Calculations on CaCuCo₂F₈ in Cmmm with r2SCAN+U yield a magnetic moment of 0.00 μB/atom.
With r2SCAN+rVV10, we obtain for Cs4K2BiP in P-6m2 a distance to the next valence band of 0.04 eV.
With DFT (r2SCAN), we obtain for the (121) surface of Mn8InSn3S16 in Pmmm (remark: perhaps lowered by a distortion) a surface energy of 0.57 J/m2.
Calculations on Tb₂Te₄O₁₁ in C2/c (for T = 300 K) with DFT (r2SCAN) yield a lattice thermal conductivity of 2.5 W/(m K), an isotopically pure lattice thermal conductivity of 2.5 W/(m K), a lattice thermal conductivity in 100 nm grains of 1.8 W/(m K), a lattice thermal diffusivity of 1.1 mm²/s, an isochoric heat capacity of 2.24 MJ/(m³ K) and a heat capacity weighted anharmonic linewidth percent of frequency of 2.4.
Measurements on YGa2 (P6/mmm) find a formation enthalpy of -204 kJ/mol (by direct synthesis calorimetry). With r2SCAN+D4, we obtain for YGa2 in P6/mmm a formation energy of -0.78 eV/atom.
With r2SCAN+rVV10 with HSE06 band edges, we obtain for the rubidium iodide (110) [Fm-3m]/gallium nitride (110) [F-43m] heterointerface a valence offset (film less substrate) of -0.59 eV and a conduction offset (film less substrate) of 1.02 eV.
With DFT (r2SCAN), we obtain for Cs2Zn3ScF12 in R-3m an absorption of a small sphere in water (400 to 700 nm) of 3.2 μm²/μm³ and an absorption of a small sphere in water (700 to 1350 nm) of 6.5 μm²/μm³.
With r2SCAN+U+rVV10 and HSE06, we obtain for CoW₂Cl₁₀ in Cc (remark: signs depend on the cell's orientation) a piezoelectric stress coefficient (e11) of -0.01 C/m², a piezoelectric stress coefficient (e12) of -0.01 C/m², a piezoelectric stress coefficient (e13) of 0.00 C/m², a piezoelectric stress coefficient (e15) of 0.00 C/m², a piezoelectric stress coefficient (e24) of 0.00 C/m² and a piezoelectric stress coefficient (e26) of -0.01 C/m².
With DFT (r2SCAN), we obtain for ZrMnP(001) in Pnma (terminated by Mn over P) a work function of 3.85 eV.
Calculations on yttrium (0001) bonded to Ti-terminated titanium aluminum carbide 312 (0001) with r2SCAN+rVV10 yield a work of separation of 3.14 J/m², a work of adhesion (at most twice the metal's surface energy) of 2.42 J/m², a contact angle of 0 degrees and a spacing of 2.92 Å.
Calculations on ScZrPt₂Zn₂ in P-3m1 with DFT (r2SCAN) yield an interband ε2 (3 eV) of 13 and an interband ε2 (5 eV) of 7.3.
With r2SCAN+rVV10, we obtain for tellurium disulfide (TeS₂) in C2 a density of 3.94 g/cm³ and a cohesive energy of 2.83 eV/atom.